First-principles data

## GaCrTe3 [P2_1/m, #11]
r2SCAN+rVV10 results
intralayer electron effective mass: 1.2 m_0
electron effective mass mn* (density of states): 1.9 m_0
effective DOS Nc (T = 300 K): 6.6e+19 cm^-3
ΔE to next CB (same spin): 0.54 eV
valence-band hole effective mass: 0.46 m_0
in-plane hole effective mass: 0.32 m_0

## YCuSi [P-6m2, #187]
OFR2 results
remark: doubtful: it relaxed to a cell whose proportions differ from the given one's by over 8%
enthalpy of formation: -0.70 eV atom⁻¹

## TiNbMoZn [P4mm]
WC results
calculated band gap Eg: 0.00 eV

## Mg3Pd12Sn [P4/mmm, #123], 119Sn Mössbauer spectroscopy
r2SCAN meta-GGA results
chemical isomer shift of tin relative to SnO2 or CaSnO3: 1.68 mm/s
ΔEQ(Sn): 0.08 mm/s
zz component of the Sn electric-field-gradient tensor in its principal axis system: -0.91 ×10²¹ V/m²
quadrupole asymmetry parameter for tin: 0.00

## Y2TaN3O [Immm, #71], constrained to the La2TaN3O lattice
HISS results
calculated band gap Eg: 2.01 eV

## CdS [R3m, #160]
HSE06 hybrid DFT results
volume per atom: 25.5 Å3/atom
experiment: CdS (F-43m): volume = 24.81 Å³/atom (diffraction)

## W2SSe3 [Pmm2, #25]
HSE06+D3(BJ) results
calculated maximum bandgap in the neighbourhood of the Fermi energy: 1.367 eV
calculated gap between the highest occupied and lowest unoccupied levels: 1.367 eV

## LaHfCo6B4 [Pmmm, #47]
r2SCAN meta-GGA results
total magnetic moment per atom: 0.00 Bohr magnetons per atom

## MgCdGe2P4 [I-4, #82]
r2SCAN shifted to the HSE06 gap results
n∞: 3.02
high-frequency relative permittivity: 9.13
real part of the complex refractive index at 589 nm: 3.48
static electronic birefringence: 0.018
Δn(589 nm): 0.087
direct absorption onset at α = 1 μm⁻¹: 2.32 eV

## Bi2MnTe4 [C2/m]
r2SCAN+rVV10 results
enthalpy of formation: -0.33 eV atom⁻¹

## BeAg2SnSe4 [I-4]
r2SCAN meta-GGA results
CBM effective mass: 0.12 m_0

## HfZrNi10 [Pmmm, #47]
r2SCAN meta-GGA results
total magnetic moment per atom: 0.26 Bohr magnetons per atom